* Tl₅BrCl₄ in No. 166: r2SCAN+rVV10 energy above the ground-state hull 38 meV atom⁻¹, cohesive energy 2.97 eV/atom, density 6.28 g/cm³, formation energy E_f calculated with spin–orbit coupling (SOC) -1.037 eV/atom
* Sc₂Sr₂O₅ in No. 123, n-type conduction: HSE06 + SOC Seebeck coefficient α for a doping density of 1e+18/cm³ at 300 K -459 μV/K, Seebeck coefficient α for a doping density of 1e+19/cm³ at 300 K -265 μV/K, Seebeck coefficient α for a doping density of 1e+20/cm³ at 300 K -100 μV/K, Seebeck coefficient α for a doping density of 1e+21/cm³ at 300 K -24 μV/K
* PdFe₂O₅ in No. 15: hybrid DFT (HSE06) max. abs. magnetic moment per Fe atom (within atomic spheres) 3.88 μ_B
* In₂BP₃O₁₂(10-12) in No. 176, outermost layer O (out of InO), subsurface half a plane of O, half a plane of O, half a plane of O, half a plane of O, P, P, In (out of InO) and 2 O: DFT (r2SCAN) energy of occupied surface states above the valence band maximum 1.50 eV, unoccupied surface-state position below the conduction band edge 0.80 eV, direction-averaged surface stress (tensile positive) 1.2 N/m
* C16H11N3 in P-1: r2SCAN+rVV10 closest C–H contact distance 1.08 Å, closest C–N contact distance 1.16 Å, dNN(N–N) 1.36 Å, dNN(C–C) 1.38 Å
* La3RuIn in P-1: DFT (r2SCAN) 5d orbital population per La atom (occupied states) 2.2, EF-referenced center of mass of the occupied La 5d partial DOS -1.70 eV, 4f orbital population per La atom (occupied states) 0.2, EF-referenced center of mass of the occupied La 4f partial DOS -1.52 eV, 4d orbital population per Ru atom (occupied states) 7.3, EF-referenced center of mass of the occupied Ru 4d partial DOS -2.28 eV
* C₂₂H₁₀Cl₄N₂ in No. 2, 3 GPa: HSE06+D3 average volume per atom 10.6 Å³/atom [lab value: C22H10Cl4N2 (P-1) at ambient pressure: volume = 12.57 Å³/atom (174 K, diffraction)]
* Ni₆LiO₆F in No. 139: r2SCAN+U n-type DOS effective mass 1.7 m_e, effective density of states at the conduction band edge at 300 K 5.4e+19 cm^-3, ΔE to next CB (same spin) 0.01 eV, valence-band hole effective mass 1.1 m_e, mh* (DOS) 2.2 m_e, effective valence band density of states (300 K) 8.1e+19 cm^-3
* Zn₃MgSe₄ in No. 121, lithium incorporated on the magnesium sublattice: the study of a defect (r2SCAN, against HSE06's band edges, with one trapped carrier's self-interaction removed) defect formation energy at mid-gap under the most favorable growth conditions 0.01 eV
* Pt₂FeKO₆ in No. 162, temperature: 300: Boltzmann equation in PET-OMat, on a structure that the potential relaxed and DFT didn't orientationally averaged κph at T = 300 K from the BTE with MLIP force constants 7.03 W m-1 K-1, BTE-calculated κ_latt in the direction of easiest heat flow at 300 K (ML interatomic potential) 9.98 W m-1 K-1, lattice contribution to the thermal conductivity at 300 K, minimized over direction (Boltzmann equation, ML interatomic potential) 1.14 W m-1 K-1, lattice thermal conductivity anisotropy ratio κ_max/κ_min at 300 K (BTE, machine-learned potential) 8.77, direction-averaged LTC in the isotopically pure limit at 300 K (MLP-based phonon BTE) 7.09 W m-1 K-1, average phonon linewidth-to-frequency ratio at 300 K from the Boltzmann transport equation with a machine-learned interatomic potential 2.38 %
* MgGa4O7 in C2/c, at 600 K: DFT (r2SCAN) cubic force at classical thermal amplitudes (% of harmonic) 22, percent of heat-carrying phonon scattering due to four-phonon processes 24, wave-like tunneling share of κL in percent 22
* a-Si₂₆.₆Al₅.₅Na₄.₄O₆₃.₆: r2SCAN+rVV10 (remark: a learned potential made the glass; the cells have voids) Cahill-Pohl lower limit to the thermal conductivity at 300 K 1.0 W m-1 K-1, high-T Cahill-Watson-Pohl minimum thermal conductivity 1.2 W m-1 K-1, vL 5.72 km s⁻¹, transverse speed of sound 3.41 km s⁻¹
* Ba₂CN₂I₂(010) in No. 12, 4.7 Å thick film: vdW-DF2 (remark: doubtful: it includes the strain energy of another functional's geometry) surface energy σ 0.30 J m-2
* ZnRh₄Hf₂Sc in No. 166: DFT (r2SCAN) interband ε2 at 0.5 eV 45, interband ε2 at 0.75 eV 35, interband ε2 at 1 eV 33, interband ε2 at 1.25 eV 23, interband ε2 at 1.5 eV 15, interband ε2 at 2 eV 11
* Ge₄MgSSe₄ in No. 160: hybrid DFT (HSE06) me* 0.28 m_e
* NiLi₂O₂ in No. 164: r2SCAN+U closest Li–O contact distance 1.89 Å, closest Ni–O contact distance 2.14 Å